Q: What does HSE06 + spin-orbit coupling give for hole-type charge carriers in Hf2N2S [No. 164]?
A: The peak relaxation-time-normalized power factor at 900 K with S at least 100 μV K⁻¹ in absolute value is 17 ×10¹⁰ W/(m K² s).

Q: What does r²SCAN give for IrFeCr [No. 187]?
A: The DOS(E_F) (with SOC) is 0.44 per eV per atom and the cohesive energy with SOC is 4.93 eV atom⁻¹.

Task: estimate the r²SCAN result for IrLaSbO [No. 129].
Answer: intraband plasma frequency 3.08 eV, root mean square (RMS) electron velocity on the Fermi surface 4.93 ×10⁵ m/s, ρ_0 × λ 25.9 ×10⁻¹⁶ Ω m², smallest intraband plasma frequency 0.81 eV, maximum plasma frequency 3.73 eV and resistivity scaling figure of merit ρλ for the best axis 17.7 ×10⁻¹⁶ Ω m²

Q: What does r2SCAN with HSE06 band edges give for the oxygen self-interstitial (O_i) in ZrO2 (zirconia) [No. 29] (under the most favorable growth conditions for the defect)?
A: The defect formation energy E^f for a mid-gap Fermi level is 1.48 eV.

Q: What does r2SCAN+rVV10 with HSE06 band edges give for interstitial Se in As2SeS2 [P21/c] (in the growth that favours it most) (remark: further charges may be stable)?
A: The defect formation energy ΔH_D,q (q = +2, E_F = E_V) is 0.33 eV, the defect formation energy ΔH_D,q (q = 0, E_F = E_V) is 0.89 eV and the defect formation energy ΔH_D,q (q = -2, E_F = E_V) is 4.69 eV.

Task: estimate the r2SCAN+rVV10 result for InCdSbTe [No. 9].
Answer: enthalpy of formation -0.31 eV atom⁻¹

Q: What does r²SCAN give for Pt2InSn [P-6m2]?
A: The product of resistivity and electron mean free path along the least favourable axis is 18.2 ×10⁻¹⁶ Ω m².

Task: estimate the HSE result for PuCsCl6 [No. 12].
Answer: theoretical bandgap 2.13 eV

Q: What does r²SCAN give for monoclinic strontium chromate?
A: The compression modulus is 61 GPa.

Q: What does r²SCAN give for Ca3RhC4 [C2/m]?
A: The interband ε_2 at 0.5 eV is 16, the interband ε_2 at 0.75 eV is 11, the interband ε_2 at 1 eV is 6.3, the interband ε_2 at 1.25 eV is 3.6, the interband ε_2 at 1.5 eV is 4.9 and the interband ε_2 at 2 eV is 5.1.

Task: estimate the PET-OMat-S (machine-learned potential) result for RhNb2 [No. 69] (remark: without LO-TO splitting).
Answer: top zone-centre optical mode 211 1/cm

Q: What does r²SCAN give for FeRbSe2 [No. 119] (remark: not the ground state; doubtful: it relaxed to a cell whose proportions differ from the given one's by over 8%)?
A: The elastic stiffness constant C12 is 18.40 GPa, the elastic stiffness constant C13 is 22.23 GPa, the elastic stiffness constant C33 is 51.49 GPa, the elastic stiffness constant C44 is 18.22 GPa, the highest spin moment of any atom is 3.779 Bohr magnetons and the polycrystalline Poisson's ratio ν (Hill average) is 0.286.
As measured, FeRbSe2 (C2/c) has an ordered moment of 2.66 μB (for Fe, by neutron diffraction).

Q: What does HSE06 + spin-orbit coupling give for In4HgAs4Se [No. 160]?
A: The effective mass of holes m_h along the highest-mass direction is 1.4 m0, the hole DOS mass m_dh is 0.34 m0 and the N_v at room temperature is 5.1e+18 cm^-3.

Q: What does r²SCAN give for CuPdBaSb2 [No. 129] (remark: metallic, and in good metals electrons carry most of the heat)?
A: The bulk modulus divided by modulus of rigidity is 2.42, the compressional wave velocity is 3.78 km/s, the shear wave velocity is 1.95 km/s, the Debye velocity is 2.19 km/s, the θ_D is 225 K and the minimal lattice thermal conductivity (k_min) is 0.51 W/m-K.

Q: What does r2SCAN+rVV10 give for AgLi2AsSe4 [No. 82]?
A: The electron effective mass is 1.10 m0.

Task: estimate the r²SCAN result for TiRuAl2 [F-43m].
Answer: distance between the nearest ruthenium and aluminum atoms 2.65 Å, distance between the nearest titanium and aluminum atoms 2.65 Å and distance between the nearest titanium and ruthenium atoms 2.65 Å

Q: What does r2SCAN with HSE06 band edges give for substitutional germanium on the phosphorus site (Ge_P) in beta-cadmium diphosphide (site 8b, x/a = 0.19, y/b = 0.71, z/c = 0.43)?
A: The unpaired electron count at charge +1 is 0.00, the unpaired electron count at charge 0 is 1 and the unpaired electron count at charge -1 is 0.00.

Q: What does r2SCAN+rVV10 give for bilayer Mg2Al2Te5 (remark: this method failed a lab check: work of separation)?
A: The ideal work of separation is 0.229 J/m2.

Q: What does r²SCAN give for Ga4RhNiSr2 [No. 38]?
A: The electronic DOS at the Fermi energy is 0.46 per eV per atom.

Q: What does r2SCAN+rVV10 give for PtCs5Sb2 [No. 166]?
A: The Bader volume averaged over Cs sites is 39.6 Å3, the Bader volume averaged over Pt sites is 36.6 Å3 and the Bader volume averaged over Sb sites is 53.6 Å3.

Q: What does r²SCAN give for a neutral Se vacancy in CaSeO4 [Cmce] (Se-rich)?
A: The change in total magnetization is 0.0 Bohr magnetons.

Q: What does r2SCAN+rVV10 give for NpAgCsS3 [No. 63]?
A: The ρ is 5.88 g/cc, the decomposition energy ΔE_d (compound minus competing phases) is -104 meV atom⁻¹ and the crystal binding energy relative to isolated atoms is 4.48 eV atom⁻¹.

Q: What does r2SCAN+rVV10, for the best-conducting or the mean polarisation give for AgSb3 [No. 166]?
A: The lowest plasmon energy (best-conducting or mean polarization) is 15.40 eV.

Q: What does r²SCAN give for the 155Gd Mössbauer parameters of AgGdP4O12 [No. 14]?
A: The gadolinium isomer shift δ_IS (rel. to source in SmPd3 matrix) is 0.62 mm/s, the eQV_zz(Gd) is 4.62 mm/s, the electric field gradient (EFG) V_zz at gadolinium nuclei is 10.5 ×10²¹ V/m² and the electric field gradient asymmetry η at the gadolinium nucleus is 0.68.